Rb₂PbPu₃O₁₂ (space group No. 166) by r2SCAN -> average electron effective mass 10.00 mₑ
AuBe5-type ZrNi₅ by r²SCAN + spin-orbit coupling -> orbital moment μL of Zr for spins parallel to the a axis -0.003 μ_B
Sc₅Mg₂Rh₂Ag (space group No. 127) by r2SCAN -> small-sphere absorption in water over the 400–700 nm range 22 μm²/μm³, small-sphere absorption in water over the 700–1350 nm range 5.9 μm²/μm³
Sr2NiSi2 (space group C2/m) by r2SCAN -> distance between the nearest nickel and silicon atoms 2.31 Å, distance between the nearest strontium and silicon atoms 3.09 Å
BaHBr (space group No. 129) by HSE06 -> calculated band gap Eg 4.10 eV
Co3W(PO4)6 (space group P1) by r²SCAN+U -> number of 2p electrons per oxygen atom in filled states 5.0, DOS-weighted average of E − EF over occupied O 2p states -3.19 eV
kyanite (Al₂SiO₅), under uniaxial strain of +3% in the [010] direction, other dimensions fixed by rigid-ion Morse (force field) -> strain energy 9.287 meV/atom, uniaxial stress σ (positive in tension) 10.63 GPa
TiTaCr₄ (space group No. 216) by r2SCAN -> Cr–Cr nearest-neighbor distance 2.42 Å, distance between the nearest tantalum and chromium atoms 2.84 Å, distance between the nearest titanium and chromium atoms 2.84 Å
Mg₈In₃Ga₂ (space group No. 65) by r2SCAN -> indium 5s density of states at the Fermi energy per eV per indium atom 0.11, indium 5p density of states at the Fermi energy per eV per indium atom 0.52, gallium 4s density of states at the Fermi energy per eV per gallium atom 0.035, gallium 4p density of states at the Fermi energy per eV per gallium atom 0.52
ZrO₂–BeZr interface by r²SCAN with HSE06 band edges (remark: a learned potential made the glass; doubtful) -> p-SBH 4.22 eV
Y₁₀In₃Sn₃ (space group No. 189) by r2SCAN -> free-carrier plasma frequency 0.90 eV, r.m.s. Fermi speed 1.51 ×10⁵ m/s, ρ0λ product 102 ×10⁻¹⁶ Ω m², lowest Drude plasma frequency 0.84 eV, largest principal plasma frequency 0.93 eV, ρλ product along the best axis 93.3 ×10⁻¹⁶ Ω m²
V₂NiGe (space group No. 11) by r2SCAN -> elastic stiffness constant C46 10.2 GPa
amorphous S-Se-Sb-Ge (26.8 at.% Se, 25 at.% Sb and 14 at.% Ge, balance S) by HSE06 (remark: a learned potential made the glass) -> calculated Eg excluding tail states 2.34 eV
Ni₅CuGa₄ (space group No. 123) by r2SCAN -> formation energy -0.30 eV per atom
CaN (space group No. 12), calculated at 600 K by r2SCAN -> median vg of heat-carrying phonons along the direction of lowest κ 2.2 km s⁻¹, median phonon scattering time for heat-carrying modes in the direction of poorest heat conduction 3.2 ps
Sn₅Te₆ (space group No. 166) by r2SCAN -> vF,rms 0.46 ×10⁶ m/s, Allen–Dynes logarithmically averaged phonon energy 7.2 meV, α²F(ω)/ω-weighted RMS phonon energy 9.0 meV, electron-phonon coupling constant λ times mean square phonon energy 43 meV², phonon energy ħω where cumulative λ(ω) reaches λ/2 7.5 meV, maximum phonon energy 20 meV
cubic antiperovskite Ba₃SnO by r2SCAN -> volume 32.7 Å³ per atom [experiment: volume 32.34 Å³/atom (diffraction)]
Li₂LaAlO₄ (space group No. 121) by r2SCAN -> m*_DOS (electrons) 1.2 mₑ, conduction band effective density of states Nc at 300 K 3.2e+19 cm⁻³, energy separation to the next conduction band 0.13 eV, effective mass (holes) 2.4 mₑ, mh* (DOS) 3.4 mₑ, 300 K effective density of valence-band states NV 1.6e+20 cm⁻³
Ca₆PdO₈ (space group No. 225) by r2SCAN -> band gap pressure coefficient 1.9 meV/GPa, calculated hydrostatic deformation potential of the gap (dE_g/dlnV) -0.22 eV, calculated dE_g^dir/d ln V -0.22 eV, modulus of hydrostatic compression 113 GPa
Ti₄Cu₃Au (space group No. 99) by r2SCAN (remark: metallic, and in good metals electrons carry most of the heat) -> K/G 2.31, vl 5.38 km s⁻¹, transverse sound velocity 2.82 km s⁻¹, mean sound velocity vm 3.15 km s⁻¹, Debye temp. 382 K, κ_min 1.0 W/m-K
BeCuAgGeS₄ (space group No. 82) by LDA -> average electron effective mass 0.15 mₑ
MgAl₆GeP₈ (space group No. 31) by HSE06 -> calculated band gap with SOC 2.07 eV
BaLaAs₂S₆ (space group No. 14) by r²SCAN+rVV10 shifted to the HSE06 gap -> zero-frequency electronic refractive index 2.59, high-frequency dielectric constant 6.72, real part of the complex refractive index at 589 nm 2.79, optical anisotropy Δn in the long-wavelength limit 0.180, optical anisotropy Δn (589 nm) 0.223, threshold energy for direct absorption of 1 per micrometer 2.92 eV
TiAlSb (space group I4/mmm) by r2SCAN -> density of states at the Fermi energy including spin-orbit interaction 0.33 per eV per atom
Al₂B₁₂H₁₂ (space group No. 202) by r²SCAN shifted to the HSE06 gap -> threshold energy for direct absorption of 10 per micrometer 4.56 eV, direct-transition absorption coefficient α(589 nm) 0.00 per μm, ideal solar cell efficiency for a 0.5 μm thick absorber with direct absorption only 0.0 %
Ce5ThP6 (space group C2/m) by r2SCAN -> calculated band gap with SOC 0.00 eV
(20-1) Nb₆Si₂O₁₁ surface (space group No. 12) by r2SCAN -> surface formation energy 1.05 J/m^2
AlAs₁₋ₓSbₓ (x = 0.4375)/InₓAl₁₋ₓAs (x = 0.25) interface on a (001) InP substrate by HSE06 + spin-orbit coupling -> conduction band offset Ec(In₀.₂₅Al₀.₇₅As) − Ec(AlAs₀.₅₆₂₅Sb₀.₄₃₇₅) -0.0665 eV, valence band offset Ev(AlAs₀.₅₆₂₅Sb₀.₄₃₇₅) − Ev(In₀.₂₅Al₀.₇₅As) 0.267 eV, calculated Eg(AlAs₀.₅₆₂₅Sb₀.₄₃₇₅) 1.55 eV, calculated Eg(In₀.₂₅Al₀.₇₅As) 1.75 eV
BaGa₂Po₄ (space group No. 97) by r²SCAN+rVV10 -> average electron effective mass 0.20 mₑ
BaZnO₂ (space group No. 152), holes by HSE06 + spin-orbit coupling -> Seebeck coefficient (1e+18 cm⁻³ doping, 600 K) 814 μV/K, Seebeck coefficient (1e+19 cm⁻³ doping, 600 K) 616 μV/K, Seebeck coefficient (1e+20 cm⁻³ doping, 600 K) 419 μV/K, Seebeck coefficient (1e+21 cm⁻³ doping, 600 K) 228 μV/K
CdSb₂H₄F₁₆ (space group No. 2) by r²SCAN+rVV10 -> volume 12.0 Å³ per atom
Fe3Zn4 (space group I4/mmm) by r2SCAN -> small-sphere absorption in water over the 400–700 nm range 17 μm²/μm³, small-sphere absorption in water over the 700–1350 nm range 4.6 μm²/μm³